Simulation summary

Crystal	Symmetry	System	Method	Remark	Result	observed
PtRh$_2$Hf	P4/mmm	on the lattice of HfRh2Ni	SCAN	-	mean density of states in a window of roughly ±0.2 eV centred on E$_F$ 0.456 states/eV per atom; mean magnitude of the group velocity on the Fermi surface 5.988 10⁵ m/s	-
TiSTe	P3m1	+3.6% biaxial strain in the (0001) plane	rev-vdW-DF2	-	mean density of states in a window of roughly ±0.2 eV centred on E$_F$ 0.506 states/eV per atom; strain energy 18.83 meV atom⁻¹; half-trace of the in-plane stress tensor (compression negative) 3.746 GPa	-
(010)-oriented WTi$_4$ surface	P2$_1$/m	4.6 Å film	rev-vdW-DF2	-	mean density of states in a window of roughly ±0.2 eV centred on E$_F$ 1.881 states/eV per atom	-
LiPd$_2$Mn	Fm$\bar{3}$m	-	WC	-	mean density of states in a window of roughly ±0.2 eV centred on E$_F$ 0.293 states/eV per atom; mean magnitude of the group velocity on the Fermi surface 6.417 10⁵ m/s; spin polarisation near the Fermi level -5.25 %; highest spin magnetic moment among all atomic sites 3.727 μ_B	-
hexagonal NbSi$_2$	-	-	DFT (PBEsol)	-	mean density of states in a window of roughly ±0.2 eV centred on E$_F$ 0.391 states/eV per atom; modulus of rigidity (Hill average) 149.4 GPa; isotropic Young's modulus in the Voigt–Reuss–Hill (VRH) scheme 354.3 GPa; energy per atom referenced to the P6422 structure 0.00 meV atom⁻¹; ν$_H$ 0.185; v$_L$ (polycrystal) 8.212 km s⁻¹	shear modulus 153.2 GPa (single crystal, resonant ultrasound spectroscopy), Young's modulus 362.8 GPa (single crystal, resonant ultrasound spectroscopy), Poisson's ratio 0.18 (single crystal, isotropic average of resonant ultrasound elastic constants)
TiNb3Ga4	Pmm2	+3% biaxial strain in the (001) plane, other dimensions held	r2SCAN meta-GGA	-	mean density of states in a window of roughly ±0.2 eV centred on E$_F$ 0.441 states/eV per atom; strain energy 31.23 meV atom⁻¹; half-trace of the in-plane stress tensor (compression negative) 9.429 GPa	-
CuPtW	P4/nmm	-	DFT-LDA	-	mean density of states in a window of roughly ±0.2 eV centred on E$_F$ 0.460 states/eV per atom	-
ScAsS$_2$	C2/c	-	DFT (PBEsol)	-	mean density of states in a window of roughly ±0.2 eV centred on E$_F$ 0.201 states/eV per atom	-
SnCu$_2$O$_4$	C2/m	-	r2SCAN meta-GGA	-	mean density of states in a window of roughly ±0.2 eV centred on E$_F$ 0.140 states/eV per atom; spin polarisation near the Fermi level -100 %; highest spin magnetic moment among all atomic sites 0.649 μ_B	-
Hf2TiZrN4	P2/m	-	HSE03	-	mean density of states in a window of roughly ±0.2 eV centred on E$_F$ 0.336 states/eV per atom	-
AuAs	I4/mmm	-	HSEsol	-	mean density of states in a window of roughly ±0.2 eV centred on E$_F$ 0.282 states/eV per atom; mean magnitude of the group velocity on the Fermi surface 12.51 10⁵ m/s	-
CdSn3Se4	P4/mmm	-	HSE06 hybrid DFT	-	mean density of states in a window of roughly ±0.2 eV centred on E$_F$ 0.046 states/eV per atom; modulus of rigidity (Hill average) 29.00 GPa; isotropic Young's modulus in the Voigt–Reuss–Hill (VRH) scheme 73.68 GPa; C11 89.26 GPa; C12 49.46 GPa; C13 18.93 GPa	-
(10$\bar{1}$0)-oriented GaNiV surface	P6$_3$/mmc	10.7 Å film	r2SCAN meta-GGA	-	mean density of states in a window of roughly ±0.2 eV centred on E$_F$ 0.900 states/eV per atom	-
WRu2Zn	P4/mmm	-	WC	-	mean density of states in a window of roughly ±0.2 eV centred on E$_F$ 0.528 states/eV per atom; mean magnitude of the group velocity on the Fermi surface 3.831 10⁵ m/s; modulus of rigidity (Hill average) 93.33 GPa; isotropic Young's modulus in the Voigt–Reuss–Hill (VRH) scheme 249.8 GPa; C11 333.9 GPa; C12 255.9 GPa	-
CuAu$_3$	Pmmn	-	DFT (PBEsol)	-	mean density of states in a window of roughly ±0.2 eV centred on E$_F$ 0.293 states/eV per atom; energy per atom referenced to the Pm$\bar{3}$m structure 12.78 meV atom⁻¹	-
TiNbAl	P63/mmc	+2.4% shear strain between [11-20] and [1-100]	r2SCAN+SOC	-	mean density of states in a window of roughly ±0.2 eV centred on E$_F$ 0.425 states/eV per atom; strain energy 2.566 meV atom⁻¹; shear component of the stress tensor 2.057 GPa	-
Cu$_5$Cr	Cmmm	-	DFT (PBEsol)	not the ground state	mean density of states in a window of roughly ±0.2 eV centred on E$_F$ 0.501 states/eV per atom; spin polarisation near the Fermi level 4.95 %; modulus of rigidity (Hill average) 56.81 GPa; isotropic Young's modulus in the Voigt–Reuss–Hill (VRH) scheme 151.8 GPa; highest spin magnetic moment among all atomic sites 3.090 μ_B; ν$_H$ 0.336	-
(010)-oriented Pd$_5$V surface	Cmmm	17.1 Å film	r2SCAN meta-GGA	-	mean density of states in a window of roughly ±0.2 eV centred on E$_F$ 0.967 states/eV per atom; spin polarisation near the Fermi level 39.92 %; highest spin magnetic moment among all atomic sites 1.564 μ_B	-
L21 AlCu$_2$Ti	-	-1% biaxial strain in the (110) plane	r2SCAN-L	-	mean density of states in a window of roughly ±0.2 eV centred on E$_F$ 0.420 states/eV per atom; mean magnitude of the group velocity on the Fermi surface 4.991 10⁵ m/s; strain energy 3.141 meV atom⁻¹; half-trace of the in-plane stress tensor (compression negative) -3.018 GPa	-
TaAlPt3	Cmcm	-	DFT (PBEsol)	-	mean density of states in a window of roughly ±0.2 eV centred on E$_F$ 0.334 states/eV per atom	-
TaU$_2$	P6/mmm	-	MS1	-	mean density of states in a window of roughly ±0.2 eV centred on E$_F$ 1.409 states/eV per atom; mean magnitude of the group velocity on the Fermi surface 2.257 10⁵ m/s	-
Fe2P-type Pd$_2$Ge	-	-1% biaxial strain in the (0001) plane	r2SCAN meta-GGA	-	mean density of states in a window of roughly ±0.2 eV centred on E$_F$ 0.208 states/eV per atom; strain energy 1.407 meV atom⁻¹; half-trace of the in-plane stress tensor (compression negative) -1.460 GPa	-
HfMgAl2	P4/mmm	on the lattice of HfZnAl2	optB88-vdW	-	mean density of states in a window of roughly ±0.2 eV centred on E$_F$ 0.248 states/eV per atom; mean magnitude of the group velocity on the Fermi surface 8.060 10⁵ m/s	-
PtPdF$_6$	R$\bar{3}$	-1% uniaxial strain along [0001]	OFR2	-	mean density of states in a window of roughly ±0.2 eV centred on E$_F$ 1.083 states/eV per atom	-
(110)-oriented In$_3$Hf$_2$Mg surface	P4/mmm	8.8 Å film	DFT (PBEsol)	-	mean density of states in a window of roughly ±0.2 eV centred on E$_F$ 0.703 states/eV per atom	-
L10 AlMn	-	-2.4% biaxial strain in the (110) plane	SCAN	-	mean density of states in a window of roughly ±0.2 eV centred on E$_F$ 0.488 states/eV per atom; mean magnitude of the group velocity on the Fermi surface 5.254 10⁵ m/s; spin polarisation near the Fermi level -46.03 %; highest spin magnetic moment among all atomic sites 2.657 μ_B; strain energy 8.678 meV atom⁻¹; half-trace of the in-plane stress tensor (compression negative) -5.121 GPa	unstrained AlMn (τ, P4/mmm): ordered moment 1.94 μB (for Mn)
Cu$_4$Ag$_3$	I4/mmm	-3% biaxial strain in the (001) plane, other dimensions held	MVS	-	mean density of states in a window of roughly ±0.2 eV centred on E$_F$ 0.276 states/eV per atom	-
In	I4/mmm	-	PBEsol+D3	-	mean density of states in a window of roughly ±0.2 eV centred on E$_F$ 0.410 states/eV per atom; mean magnitude of the group velocity on the Fermi surface 16.07 10⁵ m/s	-
Co$_4$HfSc	F$\bar{4}$3m	-	DFT (PBEsol)	-	mean density of states in a window of roughly ±0.2 eV centred on E$_F$ 1.106 states/eV per atom; modulus of rigidity (Hill average) 92.83 GPa; isotropic Young's modulus in the Voigt–Reuss–Hill (VRH) scheme 241.3 GPa; C11 295.5 GPa; C12 153.2 GPa; C44 110.9 GPa	-
AlTi$_2$	P6$_3$/mmc	-	HSE06 hybrid DFT	-	mean density of states in a window of roughly ±0.2 eV centred on E$_F$ 0.713 states/eV per atom	-
FeB	Pnma	no spin	r2SCAN meta-GGA	-	mean density of states in a window of roughly ±0.2 eV centred on E$_F$ 0.877 states/eV per atom	-
SrPd2In	Pmma	+2% biaxial strain in the (001) plane, other dimensions held	rMS-RPBEl	-	mean density of states in a window of roughly ±0.2 eV centred on E$_F$ 0.410 states/eV per atom	-